DFT results

According to r2SCAN, Ca3Pt3Tl2Pb [Amm2] has an energy above hull of 2 meV/atom, a cohesive energy of 4.12 eV/atom, a states at Fermi level of 0.40 per eV per atom, an unenhanced Sommerfeld coefficient of 8.55 mJ/(mol K²), a density of 10.57 g/cm³ and a formation energy with spin-orbit coupling of -0.734 eV/atom.
According to r2SCAN, orthorhombic Al₃ZnSc₂ [Fmmm] has an energy above hull of 16 meV/atom, a cohesive energy of 3.88 eV/atom, a states at Fermi level of 0.43 per eV per atom, an unenhanced Sommerfeld coefficient of 6.06 mJ/(mol K²) and a density of 3.64 g/cm³.
At the r2SCAN level, hexagonal In₃AuPd₂Mg₃ [P-62m] shows an energy above hull of 26 meV/atom, a cohesive energy of 3.16 eV/atom, a states at Fermi level of 0.23 per eV per atom, an unenhanced Sommerfeld coefficient of 4.86 mJ/(mol K²), a density of 8.18 g/cm³ and a formation energy with spin-orbit coupling of -0.503 eV/atom.
According to r2SCAN, cubic MgLa₃C [Pm-3m] has an energy above hull of 53 meV/atom, a cohesive energy of 4.35 eV/atom, a states at Fermi level of 1.33 per eV per atom, an unenhanced Sommerfeld coefficient of 15.70 mJ/(mol K²) and a density of 5.04 g/cm³.
As measured, TiSi2 (Fddd) has a Sommerfeld coefficient of 3.36 mJ/(mol K²) (from 1.6 to 22 K, from the heat capacity, on a single crystal). At the PBEsol+DMFT level, C54 titanium disilicide (TiSi2) [Fddd] (uniaxial strain ε = -2.4% along [100]) shows an electronic heat capacity coefficient γ of 2.901 mJ/(mol K²).
At the PBEsol+DMFT level, hexagonal SnTi₂ [P6₃/mmc] shows an electronic heat capacity coefficient γ of 2.103 mJ/(mol K²).
According to PBEsol+DMFT, monoclinic FeYI [C2/m] has an electronic heat capacity coefficient γ of 13.680 mJ/(mol K²).
At the r2SCAN level, orthorhombic InLa₁₂Ge₅ [Immm] shows an energy above hull of 74 meV/atom, a cohesive energy of 4.48 eV/atom, a states at Fermi level of 0.83 per eV per atom, an unenhanced Sommerfeld coefficient of 35.3 mJ/(mol K²) and a density of 6.29 g/cm³.